With r²SCAN, we obtain for a (30-31)-oriented surface of TlMgEr in No. 189 a specific surface energy of 1.2 J m-2.
With r²SCAN, we obtain for Al<sub>3</sub>RuSc<sub>3</sub>Ge<sub>2</sub> in No. 189 a computed band gap E<sub>g</sub> of 0.0 eV.
With PBEsol, we obtain for Pd5Au2Zn2 in C2/m a DOS within ~0.2 eV of E<sub>F</sub> of 0.455 states/eV per atom, a G<sub>H</sub> of 52.14 GPa, an E<sub>Hill</sub> of 142.4 GPa, a VRH Poisson's ratio of 0.366, a longitudinal wave velocity of the polycrystalline aggregate of 4.322 km/s and a transverse sound velocity v<sub>t</sub> of the polycrystalline aggregate of 1.988 km/s.
Calculations on holes in CoNbSi in No. 62 with r²SCAN with spin–orbit coupling (remark: The undoped crystal's own electrons and holes change the coefficient by 10 μV/K or more up to 10²¹ per cm³ at 300 K, up to 10²¹ at 600 K and up to 10²¹ at 900 K, and the second set's often at heavier doping and lower temperature too. Those values, of which some even have their sign reversed, hang on the overlap, and on giving electrons and holes the same relaxation time) yield a thermopower at 300 K for a doping level of 1e+18 cm⁻³ of 9 μV/K, a thermopower at 300 K for a doping level of 1e+19 cm⁻³ of 9 μV/K, a thermopower at 300 K for a doping level of 1e+20 cm⁻³ of 9 μV/K and a thermopower at 300 K for a doping level of 1e+21 cm⁻³ of 6 μV/K.
With r²SCAN, we obtain for AuPdLaSr in No. 38 an interband ε<sub>2</sub> at 0.5 eV of 46, an interband ε<sub>2</sub> at 0.75 eV of 39, an interband ε<sub>2</sub> at 1 eV of 27, an interband ε<sub>2</sub> at 1.25 eV of 15, an interband ε<sub>2</sub> at 1.5 eV of 10 and an interband ε<sub>2</sub> at 2 eV of 12.
With r²SCAN+rVV10, we obtain for PbO in No. 44 an electron occupation of the 6s subshell per lead atom of 1.7, a Pb 6s-band center vs. VBM (occupied states) of -6.24 eV, an electron occupation of the 6p subshell per lead atom of 1.2, a Pb 6p-band center vs. VBM (occupied states) of -2.85 eV, an electron occupation of the 2p subshell per oxygen atom of 4.9 and an O 2p-band center vs. VBM (occupied states) of -2.48 eV.
With HSE06, we obtain for a H<sub>i</sub> center in monoclinic BaSi<sub>2</sub>O<sub>5</sub> a transition level ε(1-/1+) measured from the VBM of 4.49 eV and a transition level ε(1-/1+) measured down from the CBM of 2.08 eV.
With r²SCAN, we obtain for Al<sub>2</sub>Ru<sub>2</sub>Ge in No. 164 a lowest ω<sub>opt</sub>(Γ) (< 0 if imaginary) of 98.41 cm-1.
Calculations on PbS in No. 187 with a learned potential, on slabs that it relaxed and DFT didn't yield an area-weighted surface energy of the Wulff shape (MLIP-relaxed slabs, no DFT relaxation) of 0.45 J m-2, a percentage area of the dominant form in the equilibrium habit, from slabs optimised with a machine-learned interatomic potential and not DFT of 45 %, a flatness of the equilibrium crystal shape from slabs relaxed with a machine-learning potential rather than DFT of 1, an elongation of the Wulff construction from slabs optimized with a machine learning interatomic potential but not with DFT of 1.04 and a Wulff particle sphericity Ψ (surface slabs relaxed by a machine-learning force field, not DFT) of 0.97.
Calculations on RaGeSi5N8 in Pmn2_1 with HSE06 yield a computed direct band gap of 4.31 eV, a bandgap calculated with spin–orbit coupling (SOC) of 3.80 eV, a density ρ of 4.92 g/cm3 and an energy relative to competing phases of 82 meV/atom.
Calculations on Sr<sub>2</sub>Ra<sub>4</sub>Se<sub>5</sub>S in No. 12 with PBEsol yield a ΔE<sub>f</sub> of -2.0 eV atom⁻¹.
When K2Cu5H8Cl8O6 (P21/c) is measured, the volume is 15.51 Å³/atom (diffraction). Calculations on K<sub>2</sub>Cu<sub>5</sub>(OH)<sub>4</sub>Cl<sub>8</sub>·2H<sub>2</sub>O in No. 7 with r²SCAN yield a cell volume per atom of 15 A^3/atom.
Calculations on ScSnIO6 in P312 (+2.4% biaxial strain in the (0001) plane, other dimensions held) with PBEsol yield a strain energy of 14.24 meV/atom and an average in-plane normal stress (+ tensile, − compressive) of 6.464 GPa.
In experiments on unstrained NaBO2 (R-3c), the volume is 11.08 Å³/atom (diffraction). Calculations on NaBO2 in Cmc21 (-1.5% uniaxial strain along [010]) with PBEsol yield a cell volume per atom of 13 A^3/atom.
With r²SCAN+U and HSE06, we obtain for VBaOF<sub>4</sub> in No. 43 a max. longitudinal piezo coefficient e of 0.71 C/m2, a maximum d<sub>33</sub> over all directions of 8.6 pC/N, a largest shear component of the piezoelectric strain tensor of 12.6 pC/N, a hydrostatic d coefficient magnitude of 6.0 pC/N, a largest longitudinal piezoelectric voltage constant of 94.0 mV m/N and a max. coupling kt² of 5.5 %.
Calculations on AlAg<sub>5</sub> in No. 189 with r²SCAN yield an interband ε<sub>2</sub> at 3 eV of 3.3 and an interband ε<sub>2</sub> at 5 eV of 4.0.
With r²SCAN, we obtain for a dilute Y solute on Mn's site in MnB4 in Pnnm (remark: with a chemical potential of -1.18 eV for the replaced atom) an E<sub>sol</sub> relative to the pure solute element of 6.78 eV.
Calculations on AuAg<sub>3</sub>La<sub>4</sub> in No. 6 with r²SCAN yield an interband ε<sub>2</sub> at 0.5 eV of 76, an interband ε<sub>2</sub> at 0.75 eV of 57, an interband ε<sub>2</sub> at 1 eV of 42, an interband ε<sub>2</sub> at 1.25 eV of 34, an interband ε<sub>2</sub> at 1.5 eV of 23 and an interband ε<sub>2</sub> at 2 eV of 12.
With r²SCAN+rVV10, we obtain for amorphous B78N22 at 2.094 g/cm³ (remark: a learned potential made the glass; the alloy has partly unmixed; this method failed its lab check; its conductivities tend to be low) a thermal conductivity at 600 K from Allen-Feldman theory of 1.91 W/m-K.
With r²SCAN+rVV10, we obtain for amorphous Ge<sub>24</sub>As<sub>15</sub>Te<sub>29</sub>S<sub>32</sub> (remark: a learned potential made the glass; this method failed its lab check; its conductivities tend to be low) a thermal conductivity at 600 K from Allen-Feldman theory of 0.145 W/m-K.
Calculations on tetragonal Zr<sub>2</sub>Ni(101)/monoclinic Pd<sub>5</sub>B<sub>2</sub>(100) with r²SCAN+rVV10 yield a W<sub>sep</sub> of 4.22 J m-2, a shortest distance across the interface of 2.44 Å and a contact potential difference Φ(film) − Φ(substrate) of -1.28 eV.
With r²SCAN, we obtain for the (001) surface of Ti3SiC in Pnma (17.6 Å film) a DOS within ~0.2 eV of E<sub>F</sub> of 0.705 states/eV per atom.
With r²SCAN, we obtain for Sn<sub>3</sub>InAg<sub>4</sub>Sr<sub>2</sub> in No. 115 an electron occupation of the 5s subshell per tin atom of 1.6, a centroid of the occupied Sn 5s PDOS (E<sub>F</sub> = 0) of -7.35 eV, an electron occupation of the 5p subshell per tin atom of 3.4 and a centroid of the occupied Sn 5p PDOS (E<sub>F</sub> = 0) of -2.30 eV.
With r²SCAN+rVV10, we obtain for P6/mmm NdGa2(0001) on R-3m RbLaS2(0001) (remark: this method failed a lab check: work of separation) a W<sub>sep</sub> of 0.407 J m-2.